{"compound": "sodium manganese fluoride NaMn₂F₅", "space_group": "P1̄, #2", "system": "transition: Curie", "method": "r2SCAN fit to orders", "paramagnetic Curie temperature θ_p by total-energy mapping of magnetic orders [K]": -74, "magnon band width W_mag (fit to spin configurations) [meV]": 16, "spin-wave stiffness D from energy mapping [meV Å²]": 42}
{"compound": "thulium ruthenium boride TmRu₃B₂", "space_group": "P6/mmm, #191", "method": "r2SCAN", "E_form [eV atom⁻¹]": -0.5}
{"compound": "cesium ruthenium copper arsenide CsRuCuAs₂", "space_group": "I4̄m2, #119", "system": "compare: mixture", "method": "BEEF-vdW against the same mixture", "BEEF-vdW decomposition energy ΔE_d (compound minus competing-phase mixture) [meV/atom]": 72}
{"compound": "FePtNi₂ intermetallic", "space_group": "P2/m, #10", "method": "PBE", "average of the 12 shortest interatomic distances from the Fe site [Å]": 2.610}
{"compound": "AlB2-type magnesium diboride", "space_group": "P6/mmm, #191", "expt.": "volume = 9.68 Å³/atom (diffraction)", "method": "PBE", "atomic volume [Å3/atom]": 10}
{"compound": "cesium iron fluoride CsFe₂F₇", "space_group": "Cmmm, #65", "method": "r2SCAN+U", "E_form [eV atom⁻¹]": -2.8}
{"compound": "rock-salt hafnium nitride", "space_group": "Fm3̄m, #225", "system": "+2.4% biaxial strain in the (110) plane, other dimensions held", "expt.": "HfN (Fm-3m): plasma energy = 8.09 eV (film, 295 K, Drude-Lorentz fit to published optical spectra)", "method": "PBEsol", "average DOS within approximately ±0.2 eV of the Fermi level [states/eV per atom]": 0.317, "average Fermi velocity [10⁵ m/s]": 10.41, "orientationally averaged unscreened plasma frequency [eV]": 8.930, "direction-averaged resistivity scaling figure of merit (ρ_0λ) [10⁻¹⁶ Ω m²]": 6.781, "total energy per atom referenced to zero strain [meV/atom]": 26.11, "mean in-plane stress (negative in compression) [GPa]": 14.30}
{"compound": "CsCl-type ruthenium monosilicide", "method": "r2SCAN", "LSPR quality factor −ε′/ε″ (λ = 633 nm)": 0.00, "optical reflectivity at a wavelength of 633 nm [%]": 38, "visible light transmittance of a film 10 nm thick [%]": 36, "absolute reflectance anisotropy between polarizations at 633 nm [points]": 0, "average interband ε_2 from 800 to 2500 nm": 9.0, "spectrally averaged (700–1350 nm) volume-normalised absorption of a small nanosphere in water [μm² per μm³]": 10.3}
{"compound": "BaCdTe2", "space_group": "P63mc", "method": "r2SCAN", "magnetic moment [μB per atom]": 0.0}
{"compound": "potassium arsenide K₃As₁₁", "space_group": "C2, #5", "method": "r2SCAN", "density [g/cc]": 3.24, "energy above the convex hull of competing phases [meV/atom]": 39, "atomization energy per atom [eV atom⁻¹]": 2.75}
{"compound": "zinc-blende boron nitride", "system": "+1.5% biaxial strain in the (001) plane", "expt.": "unstrained BN (zinc blende, F-43m): highest zone-centre phonon = 1055 cm⁻¹ (UV Raman)", "method": "PBEsol", "remark": "without LO-TO splitting", "highest optical phonon frequency at Γ [1/cm]": 1028}
{"compound": "Zn2MoPN5", "space_group": "Cc", "method": "r2SCAN", "calculated smallest direct gap [eV]": 1.94}
{"compound": "mercury titanate", "space_group": "R3c, #161", "method": "r2SCAN+D4", "static dielectric constant ε_0": 78}
{"compound": "ordered Hf₀.₂₅Zr₀.₇₅O₂", "space_group": "Pm, #6", "system": "-1.2% biaxial strain in the (001) plane", "method": "revTPSS", "calculated band-gap energy [eV]": 4.4}
{"compound": "ordered Sn₀.₅Ge₀.₅S₂", "space_group": "I4₁/a, #88", "system": "free-standing 2D crystal, 2 layers", "method": "rev-vdW-DF2", "cleaving energy [J m-2]": 0.4}
{"compound": "tantalum hafnium carbide Ta₂HfC₃", "space_group": "I4/mmm, #139", "method": "r2SCAN", "lowest optical phonon frequency at Γ (imaginary shown as negative) [1/cm]": 141.1}
{"compound": "BaSrI4", "space_group": "P21/m", "method": "r2SCAN+rVV10", "magnetic moment [μB per atom]": 0.0}
{"compound": "LuIr2B", "space_group": "P6222", "method": "PBE", "bulk modulus B [GPa]": 197}
{"compound": "CsBSe₂", "space_group": "P6̄, #174", "method": "r2SCAN+rVV10", "E_form [eV atom⁻¹]": -0.7}
{"compound": "CrVO4-type indium phosphate", "expt.": "bulk modulus = 97 GPa (powder, synchrotron XRD in a diamond anvil cell)", "method": "PBE", "bulk modulus B [GPa]": 88}
{"compound": "Sn₃Te₂I₂", "space_group": "R3̄m, #166", "method": "r2SCAN", "atomic volume [Å3/atom]": 37}
{"compound": "NaTlTeSe₂", "space_group": "Cmc2₁, #36", "method": "r2SCAN+rVV10", "atomic volume [Å3/atom]": 28}
{"compound": "LaIr2Si2", "space_group": "I4/mmm", "method": "PBEsol", "bulk modulus B [GPa]": 166}
{"compound": "lithium orthoniobate", "space_group": "C2, #5", "method": "r2SCAN", "density [g/cc]": 4.03, "energy above the convex hull of competing phases [meV/atom]": 6, "atomization energy per atom [eV atom⁻¹]": 5.44}
{"compound": "Na₅O(OH)₃", "space_group": "Cm, #8", "method": "r2SCAN", "density [g/cc]": 1.95, "energy above the convex hull of competing phases [meV/atom]": 44, "atomization energy per atom [eV atom⁻¹]": 3.35}
{"compound": "Zn2Te", "space_group": "Fm-3m", "method": "r2SCAN+rVV10", "density [g/cc]": 5.79, "energy above the convex hull of competing phases [meV/atom]": 610, "atomization energy per atom [eV atom⁻¹]": 1.70, "DOS at the Fermi level [per eV per atom]": 0.28}
{"compound": "Ba2WMoO6", "space_group": "Fm-3m", "system": "no spin", "method": "r2SCAN", "density [g/cc]": 8.16, "atomization energy per atom [eV atom⁻¹]": 6.09, "DOS at the Fermi level [per eV per atom]": 0.455}
{"compound": "NaBiBr₂F₂", "space_group": "Pmma, #51", "method": "PBE+D3, averaged at 300 K", "direction-averaged hole mass [m₀]": 2.38}
{"compound": "defect chalcopyrite CdIn2Te4", "space_group": "I-4", "method": "at 0 K, r2SCAN+rVV10", "largest clamped electro-optic coefficient [pm/V]": 6.91, "clamped Pockels figure of merit n³r maximised over direction [pm/V]": 171.6, "maximum clamped EO figure of merit n³r/ε_r (ε_r in the field direction) [pm/V]": 15.00}
{"compound": "ordered Ba₀.₅Sr₀.₅TiO₃", "space_group": "P4/mmm, #123", "system": "1 + 1 superlattice", "method": "PBEsol", "remark": "doubtful", "directionally averaged hole effective mass (harmonic mean) [m₀]": 1.111}
{"compound": "Cd2P2Se6", "space_group": "P-31c", "method": "r2SCAN+rVV10", "E_form [eV atom⁻¹]": -0.4}
{"compound": "ordered Hf₀.₅Zr₀.₅N", "space_group": "P6̄m2, #187", "method": "PET-OMAD-S (machine-learned potential)", "remark": "without LO-TO splitting", "highest optical phonon frequency at Γ [1/cm]": 636}